{"formula": "HfTiO4", "sg": "P1", "xc": "r²SCAN", "vibrational entropy S_vib at T = 50 K [J/(mol K)]": 6.6, "vibrational entropy S_vib at T = 100 K [J/(mol K)]": 24.6, "vibrational entropy S_vib at T = 200 K [J/(mol K)]": 68.4, "vibrational entropy S_vib at T = 298 K [J/(mol K)]": 108.6, "vibrational entropy S_vib at T = 600 K [J/(mol K)]": 197.4, "vibrational entropy S_vib at T = 1000 K [J/(mol K)]": 270.0}
{"formula": "SrP", "sg": "P-62m", "xc": "r2SCAN+rVV10", "vibrational entropy S_vib at T = 50 K [J/(mol K)]": 6.4, "vibrational entropy S_vib at T = 100 K [J/(mol K)]": 22.0, "vibrational entropy S_vib at T = 200 K [J/(mol K)]": 48.2, "vibrational entropy S_vib at T = 298 K [J/(mol K)]": 66.2, "vibrational entropy S_vib at T = 600 K [J/(mol K)]": 99.8, "vibrational entropy S_vib at T = 1000 K [J/(mol K)]": 125.0}
{"formula": "Pt9Zn2In", "sg": "P4/mmm", "xc": "r²SCAN", "hull distance [meV per atom]": 6, "E_coh [eV/atom]": 5.09, "density of states at the Fermi energy [per eV per atom]": 0.79, "bare Sommerfeld coefficient [mJ/(mol K²)]": 22.2, "calculated density [g/cm³]": 18.17, "formation enthalpy with spin-orbit coupling [eV/atom]": -0.350}
{"formula": "HgAs2S4", "sg": "C2", "xc": "r2SCAN+rVV10, harmonic, at constant volume", "remark": "relaxed again to a volume 9% smaller than its try's", "harmonic vibrational heat capacity at 298 K calculated with r2SCAN [J/(mol K)]": 159.6}
{"formula": "Ba2PtNiZn6", "sg": "Fm-3m", "xc": "PBEsol+DMFT", "Sommerfeld constant [mJ/(mol K²)]": 12.82}
{"formula": "Nd-Au-Bi compound Nd3Au3Bi4", "sg": "I-43d", "xc": "r2SCAN+rVV10", "vibrational entropy S_vib at T = 50 K [J/(mol K)]": 95, "vibrational entropy S_vib at T = 100 K [J/(mol K)]": 224, "vibrational entropy S_vib at T = 200 K [J/(mol K)]": 384, "vibrational entropy S_vib at T = 298 K [J/(mol K)]": 481, "vibrational entropy S_vib at T = 600 K [J/(mol K)]": 654, "vibrational entropy S_vib at T = 1000 K [J/(mol K)]": 781}
{"formula": "RuO2 (ruthenium oxide)", "sg": "P42/mnm", "xc": "PBEsol+DMFT", "Sommerfeld constant [mJ/(mol K²)]": 13.557, "experimental value": "Sommerfeld coefficient = 5.13 mJ/(mol K²) (from 1.1 to 10 K, from the heat capacity, on a single crystal)"}
{"formula": "ErCo3Si2 (erbium cobalt silicide)", "sg": "Imma", "xc": "r²SCAN", "hull distance [meV per atom]": 15, "density of states at the Fermi energy [per eV per atom]": 0.28, "bare Sommerfeld coefficient [mJ/(mol K²)]": 3.90, "calculated density [g/cm³]": 8.46}
{"formula": "Eu2GeOsO8", "sg": "C2", "xc": "r²SCAN", "hull distance [meV per atom]": 0.0, "E_coh [eV/atom]": 5.48, "density of states at the Fermi energy [per eV per atom]": 0.45, "bare Sommerfeld coefficient [mJ/(mol K²)]": 12.6, "calculated density [g/cm³]": 7.58}
{"formula": "V-Ni-Rh compound V2Ni3Rh4", "sg": "C2/m", "xc": "r²SCAN", "hull distance [meV per atom]": 59, "E_coh [eV/atom]": 5.27, "density of states at the Fermi energy [per eV per atom]": 1.00, "bare Sommerfeld coefficient [mJ/(mol K²)]": 21.24, "calculated density [g/cm³]": 10.16}
{"formula": "KCuMnSe2S", "sg": "Cmcm", "xc": "r²SCAN", "hull distance [meV per atom]": 45, "E_coh [eV/atom]": 3.47, "density of states at the Fermi energy [per eV per atom]": 0.34, "bare Sommerfeld coefficient [mJ/(mol K²)]": 4.86, "calculated density [g/cm³]": 4.44}
{"formula": "Hf-Mn-Cu compound Hf4MnCu", "sg": "P4/mmm", "case": "+1% uniaxial strain parallel to [100]", "xc": "PBEsol+DMFT", "Sommerfeld constant [mJ/(mol K²)]": 32.958}
{"formula": "BaAuVTe3 (barium gold vanadium telluride)", "sg": "P21/m", "xc": "r2SCAN+rVV10", "hull distance [meV per atom]": 93, "E_coh [eV/atom]": 3.97, "density of states at the Fermi energy [per eV per atom]": 0.36, "bare Sommerfeld coefficient [mJ/(mol K²)]": 5.04, "calculated density [g/cm³]": 7.20, "formation enthalpy with spin-orbit coupling [eV/atom]": -0.880}
{"formula": "Sr2NiIrGa4", "sg": "Amm2", "xc": "r²SCAN", "hull distance [meV per atom]": 31, "E_coh [eV/atom]": 3.89, "density of states at the Fermi energy [per eV per atom]": 0.45, "bare Sommerfeld coefficient [mJ/(mol K²)]": 8.40, "calculated density [g/cm³]": 7.05, "formation enthalpy with spin-orbit coupling [eV/atom]": -0.544}
{"formula": "Ni-Ir compound NiIr2", "sg": "Cm", "xc": "r²SCAN", "hull distance [meV per atom]": 71, "E_coh [eV/atom]": 6.24, "density of states at the Fermi energy [per eV per atom]": 1.07, "bare Sommerfeld coefficient [mJ/(mol K²)]": 7.59, "calculated density [g/cm³]": 18.45, "formation enthalpy with spin-orbit coupling [eV/atom]": 0.047}
{"formula": "C8H22Al2F2N2O8P2", "sg": "P-1", "xc": "r2SCAN+rVV10", "vibrational entropy S_vib at T = 50 K [J/(mol K)]": 60, "vibrational entropy S_vib at T = 100 K [J/(mol K)]": 161, "vibrational entropy S_vib at T = 200 K [J/(mol K)]": 345, "vibrational entropy S_vib at T = 298 K [J/(mol K)]": 506, "vibrational entropy S_vib at T = 600 K [J/(mol K)]": 906, "vibrational entropy S_vib at T = 1000 K [J/(mol K)]": 1316}
{"formula": "W-Pd-In compound WPd12In3", "sg": "P4/mmm", "xc": "r²SCAN", "hull distance [meV per atom]": 16, "E_coh [eV/atom]": 4.41, "density of states at the Fermi energy [per eV per atom]": 0.39, "bare Sommerfeld coefficient [mJ/(mol K²)]": 14.6, "calculated density [g/cm³]": 11.94, "formation enthalpy with spin-orbit coupling [eV/atom]": -0.380}
{"formula": "NbSiC", "sg": "P4/nmm", "xc": "PBEsol+DMFT", "Sommerfeld constant [mJ/(mol K²)]": 3.447}
{"formula": "Pt-Cu-Au compound Pt2Cu5Au2", "sg": "C2/m", "xc": "r²SCAN", "hull distance [meV per atom]": 38, "E_coh [eV/atom]": 4.28, "density of states at the Fermi energy [per eV per atom]": 0.29, "bare Sommerfeld coefficient [mJ/(mol K²)]": 6.12, "calculated density [g/cm³]": 14.82, "formation enthalpy with spin-orbit coupling [eV/atom]": -0.093}
{"formula": "Hf-Ni-Ga compound Hf2Ni2Ga", "sg": "P4/mbm", "case": "(100) slab, film 10.3 angstroms in thickness", "xc": "PBEsol+DMFT", "Sommerfeld constant [mJ/(mol K²)]": 10.810}
{"formula": "Sc-Pt-Au compound Sc2Pt5Au", "sg": "Pbam", "xc": "r²SCAN", "hull distance [meV per atom]": 0.0, "E_coh [eV/atom]": 6.05, "density of states at the Fermi energy [per eV per atom]": 0.41, "bare Sommerfeld coefficient [mJ/(mol K²)]": 7.68, "calculated density [g/cm³]": 16.33, "formation enthalpy with spin-orbit coupling [eV/atom]": -1.040}
{"formula": "YAcO2Se", "sg": "P4mm", "xc": "r²SCAN", "isochoric heat capacity CV at T = 50 K [J/(mol K)]": 30.5, "isochoric heat capacity CV at T = 100 K [J/(mol K)]": 63.0, "isochoric heat capacity CV at T = 200 K [J/(mol K)]": 96.0, "isochoric heat capacity CV at T = 298 K [J/(mol K)]": 109.0, "isochoric heat capacity CV at T = 600 K [J/(mol K)]": 120.5, "isochoric heat capacity CV at T = 1000 K [J/(mol K)]": 123.0}
{"formula": "V-Zn-Al-Ga compound VZnAlGa", "sg": "I-4m2", "case": "m/n superlattice, m = 1, n = 1", "xc": "PBEsol+DMFT", "Sommerfeld constant [mJ/(mol K²)]": 7.440}
{"formula": "V-Ni-Pd compound VNi5Pd2", "sg": "Pbam", "xc": "r²SCAN", "hull distance [meV per atom]": 81, "E_coh [eV/atom]": 4.57, "density of states at the Fermi energy [per eV per atom]": 1.21, "bare Sommerfeld coefficient [mJ/(mol K²)]": 22.72, "calculated density [g/cm³]": 9.72}